When TiCe4O4Te4 [C2/m, no. 12] is calculated with r2SCAN, the net spin moment is 0.31 Bohr magnetons per atom.
We ran r2SCAN on GaCo4Mn3 [I4/mmm, no. 139] and found that its net spin moment is 1.52 Bohr magnetons per atom.
We ran r2SCAN+rVV10 on OsCsOBr4 [C2/m, no. 12] and found that its net spin moment is 0.00 Bohr magnetons per atom.
We ran r2SCAN on CrW3P8 [Cm, no. 8] and found that its net spin moment is 0.00 Bohr magnetons per atom.
We ran rev-vdW-DF2 on Cr23C6 [Fm-3m] and found that its net spin moment is 0.00 Bohr magnetons per atom.
We ran r2SCAN on InMg2Sr6 [Fmmm, no. 69] and found that its net spin moment is 0.03 Bohr magnetons per atom.
We ran r2SCAN on PbPd [Pnma, no. 62] and found that its net spin moment is 0.00 Bohr magnetons per atom.
We ran LDA on Al2NiMn [P4/mmm, no. 123] and found that its net spin moment is 0.49 Bohr magnetons per atom. As measured, Ni0.5Mn0.5Al (alloy, Pm-3m) has a saturation moment per atom of 0.385 μB (4 K, vibrating sample magnetometry).